When non-crystalline Si₀.₇₁Sr₀.₂₉O₀.₆₅N₀.₇₁ is calculated with r²SCAN with HSE06's shift (remark: a learned potential made the glass), the calculated Tauc optical gap is 4.730 eV and the RI at 633 nm is 1.801.
When holes in Ge₃Te₂Se (space group C2/m, monoclinic) is calculated with HSE06 with spin–orbit coupling, the peak thermoelectric power factor per relaxation time at room temperature is 38 ×10¹⁰ W/(m K² s), the peak thermoelectric power factor per relaxation time at 600 K is 96 ×10¹⁰ W/(m K² s) and the peak thermoelectric power factor per relaxation time at 900 K is 150 ×10¹⁰ W/(m K² s).
When Rh2S3 (space group Pbcn) is calculated with r²SCAN with spin–orbit coupling, the r2SCAN band gap with spin-orbit coupling is 0.45 eV. Experimentally, it has a band gap of 0.8 eV (orthorhombic, thermal gap).
When the (010) facet of lanthanum indium sulfide (La₃InS₆) (space group P2₁2₁2, orthorhombic) (terminated by half a plane of In over S) is calculated with r2SCAN meta-GGA, the energy of filled surface states above the top of the valence band is 0.34 eV and the average surface stress (fxx + fyy)/2 (positive in tension) is -0.8 N/m.
When yttrium nickel sulfide (Y₇Ni₂S₂) (space group Imm2, orthorhombic) is calculated with r2SCAN meta-GGA, the EFG Vzz (Ni) is 4.11 ×10²¹ V/m², the Ni quadrupolar coupling magnitude is 16.1 MHz and the frequency of the uppermost Ni NQR line is 8.46 MHz.
When the (110) facet of yttrium zinc germanide (YZn₂Ge₂) (space group Cmcm, orthorhombic) (7.8 Å thin film) is calculated with rev-vdW-DF2 (remark: doubtful: it includes the strain energy of another functional's geometry), the surface formation energy is 1.23 J/m^2.
When Sr₂Cu₃AgSn₄ intermetallic (space group P4̄m2, tetragonal) is calculated with r2SCAN meta-GGA, the calculated band-gap energy is 0.00 eV.
When TiIrPdAl (space group I-4m2) is calculated with r2SCAN meta-GGA, the interband ε2 at 0.5 eV is 29, the interband ε2 at 0.75 eV is 28, the interband ε2 at 1 eV is 26, the interband ε2 at 1.25 eV is 31, the interband ε2 at 1.5 eV is 33 and the interband ε2 at 2 eV is 22.
When titanium telluride (Ti₂Te) (space group P6₃/mmc, hexagonal) is calculated with r2SCAN meta-GGA, the bulk modulus B0 is 98 GPa.
When HfFeCo intermetallic (space group Imma, orthorhombic) is calculated with r2SCAN meta-GGA, the average formation energy E_f for a vacancy set is 2.37 eV.
We ran r2SCAN meta-GGA on PrMgGa (space group P-62m) and found that its localized surface plasmon resonance quality factor −ε1/ε2 at 633 nm is 0.11, its absorptance averaged over the solar spectrum in the opaque limit is 41 %, its VLT (10 nm film) is 20 %, its width of the hyperbolic region is 0.00 eV and its mean imaginary part of the interband dielectric function from 800 to 2500 nm is 38.
We ran r²SCAN with HSE06 band edges on the Hᵢ defect in BeMgSi₂P₄ (space group I4̄, tetragonal) (at the allowed chemical potentials that minimize its formation energy) and found that its formation energy for EF in the middle of the band gap is 1.39 eV.
When calcium titanium oxide (CaTi₃O₆) (space group Ia3̄, cubic) is calculated with r2SCAN meta-GGA (remark: the magnetic order is undecided), the total magnetic moment per atom is 0.00 μ_B/atom.
We ran r2SCAN meta-GGA on hafnium vanadium nitride (Hf₂VN₄) (space group Pnma, orthorhombic) (remark: the magnetic order is undecided) and found that its total magnetic moment per atom is 0.13 μ_B/atom.
When lithium cobalt protactinium oxide (LiCoPaO₄) (space group Imma, orthorhombic) is calculated with r²SCAN+U, the electron effective mass along b is 4.0 m_0 and the effective electron mass in the a direction is 33 m_0.
We ran r2SCAN meta-GGA on dysprosium aluminum germanide (Dy₂AlGe₂) (space group P4/mbm, tetragonal) and found that its mean imaginary part of the interband dielectric function from 800 to 2500 nm is 23.
When Mg₂Ga₅Al₂ intermetallic (space group P1̄, triclinic) is calculated with r2SCAN meta-GGA, the C24 is -3.8 GPa and the C26 is -0.9 GPa.
When YFeO3 (space group P63cm) is calculated with r²SCAN+U (remark: without LO-TO splitting), the highest-frequency Γ mode without LO–TO splitting is 713 cm^-1.
We ran r2SCAN meta-GGA on Ba₅Ag₄Zn intermetallic (space group P4/mmm, tetragonal) and found that its CIE 1976 lightness is 65, its colour parameter a* is -3, its b* coordinate in CIELAB colour space is -20 and its CIELAB chroma is 20.
We ran r²SCAN+U+rVV10 on NH₄VO(PO₄)·H₂O (space group P2₁, monoclinic) and found that its shear modulus μ is 13.8 GPa, its tensile modulus is 34.1 GPa, its Poisson coefficient is 0.23, its mass density is 2.43 g/cc, its K is 8.1 GPa and its universal anisotropy index A^U is 9.3.
We ran r²SCAN+rVV10 shifted to the HSE06 gap on thallium strontium lanthanum sulfide (TlSr₂LaS₄) (space group P2/m, monoclinic) and found that its calculated energy difference ΔE (absorption onset minus band gap) is 1.67 eV, its direct absorption edge (α = 10 μm⁻¹) is 3.68 eV, its optical absorption coefficient for vertical transitions at a wavelength of 589 nm is 0.23 per μm and its ideal solar conversion efficiency of a 0.5 micron thick PV cell without phonon-assisted absorption is 3.9 %.
When Y₃As₂S (space group Immm, orthorhombic) is calculated with r2SCAN meta-GGA, the phonon energy at which the cumulative resistivity at 77 K reaches 50% of its total is 18 meV.
We ran r2SCAN meta-GGA on Pt2Ge (space group P63/mmc) (on the lattice of Ni2Ge) and found that its frequency of the lowest Γ-point optical mode (negative values denote imaginary frequencies) is 86.98 cm^-1.
We ran HSE06 hybrid DFT on Y7GaS5 (space group Cmcm) and found that its calculated band-gap energy is 0.00 eV.
When non-crystalline (HfO₂)₀.₆₇(MgO)₀.₃₃ is calculated with r²SCAN+rVV10 (remark: a learned potential made the glass; this method failed its lab check; its conductivities tend to be low), the Allen-Feldman thermal conductivity at 600 K is 0.996 W m⁻¹ K⁻¹.
When ferberite (WFeO₄) is calculated with optB88-vdW, the total magnetic moment per atom is 0.67 μ_B/atom.
When BaGa2GeS6 (space group P1) is calculated with r2SCAN meta-GGA, the lattice vibrational free energy at 50 K is 39 meV per atom, the lattice vibrational free energy at 100 K is 35 meV per atom, the lattice vibrational free energy at 200 K is 17 meV per atom, the lattice vibrational free energy at 298 K is -11 meV per atom, the lattice vibrational free energy at 600 K is -137 meV per atom and the lattice vibrational free energy at 1000 K is -363 meV per atom.
We ran r²SCAN+rVV10 shifted to the HSE06 gap on LaAg3Cl6 (space group R-3) and found that its static refractive index n(0) is 1.89, its electronic contribution to the dielectric constant is 3.56, its real part of the complex refractive index at 589 nm is 1.93, its long-wavelength birefringence is 0.028, its birefringence at a wavelength of 589 nm is 0.031 and its Abbe value is 31.
When magnesium molybdenum phosphide (Mg₃MoP₄) (space group Pmn2₁, orthorhombic) is calculated with optB86b-vdW, the electron band mass is 1.00 m_0.
When nitronium nitrate (N2O5) (space group P63/mmc) is calculated with HSE06+D3, the mean atomic volume is 12.0 Å3/atom. When N2O5 (P63/mmc) is measured, the volume is 11.89 Å³/atom (diffraction).
When CaIr on amorphous HfO2 is calculated with r2SCAN meta-GGA (remark: a learned potential made the glass; this method failed a lab check: effective work function on HfO₂), the effective work function is 3.36 eV.
When holes in rubidium praseodymium sulfide (RbPrS₂) (space group R3̄m, rhombohedral) is calculated with r²SCAN with spin–orbit coupling, the Seebeck coefficient at room temperature and a carrier concentration of 1e+18 cm⁻³ is 520 uV/K, the Seebeck coefficient at room temperature and a carrier concentration of 1e+19 cm⁻³ is 327 uV/K, the Seebeck coefficient at room temperature and a carrier concentration of 1e+20 cm⁻³ is 166 uV/K and the Seebeck coefficient at room temperature and a carrier concentration of 1e+21 cm⁻³ is 72 uV/K.